First-principles data

Q: What does r2SCAN give for Ti₄TaAl₃ (P4/mmm, #123) (remark: the magnetic order is undecided)?
A: The site magnetic moment (max.) is 0.24 Bohr magnetons, the μ_0M_s is 0.00 T, the magnitude of the spin polarization at the Fermi level is 0.00 % and the magnetic energy difference ΔE = E_other − E_FM (lowest-energy other order) is -1 meV per magnetic atom.

Task: estimate the r2SCAN result for AgNpSe₂ (P2₁/c, #14).
Answer: site magnetic moment (max.) 3.79 Bohr magnetons, μ_0M_s 0.48 T and magnetic energy difference ΔE = E_other − E_FM (lowest-energy other order) 2 meV per magnetic atom

Q: What does PBEsol give for Sc₂VN₃ (Immm, #71)?
A: The site magnetic moment (max.) is 0.71 Bohr magnetons, the μ_0M_s is 0.00 T, the magnitude of the spin polarization at the Fermi level is 0.00 % and the magnetic energy difference ΔE = E_other − E_FM (lowest-energy other order) is -21 meV per magnetic atom.

Q: What does r2SCAN give for Th₂MnC₄ (Ibam, #72)?
A: The site magnetic moment (max.) is 2.30 Bohr magnetons, the μ_0M_s is 0.00 T, the magnitude of the spin polarization at the Fermi level is 0.00 % and the magnetic energy difference ΔE = E_other − E_FM (lowest-energy other order) is -92 meV per magnetic atom.

Q: What does r2SCAN give for La7B (Cmcm) (remark: the magnetic order is undecided)?
A: The site magnetic moment (max.) is 0.47 Bohr magnetons, the μ_0M_s is 0.03 T and the magnitude of the spin polarization at the Fermi level is 3 %.

Task: estimate the r2SCAN+U result for CeMnCl₃F₃ (Cc, #9).
Answer: site magnetic moment (max.) 4.15 Bohr magnetons, μ_0M_s 0.32 T and magnetic energy difference ΔE = E_other − E_FM (lowest-energy other order) 2 meV per magnetic atom

Q: What does r2SCAN give for HfMn6Sn6 (P6/mmm)?
A: The site magnetic moment (max.) is 3.58 Bohr magnetons, the μ_0M_s is 0.00 T, the magnitude of the spin polarization at the Fermi level is 0.00 % and the magnetic energy difference ΔE = E_other − E_FM (lowest-energy other order) is -29 meV per magnetic atom.
When it is measured, the ordered moment is 2.18 μB (powder, for Mn, 2 K, neutron diffraction).

Q: What does r2SCAN give for Sr₇AuGa₁₆Te₁₆Se₁₆ (P2, #3)?
A: The site magnetic moment (max.) is 0.23 Bohr magnetons, the μ_0M_s is 0.00 T and the magnetic energy difference ΔE = E_other − E_FM (lowest-energy other order) is -12 meV per magnetic atom.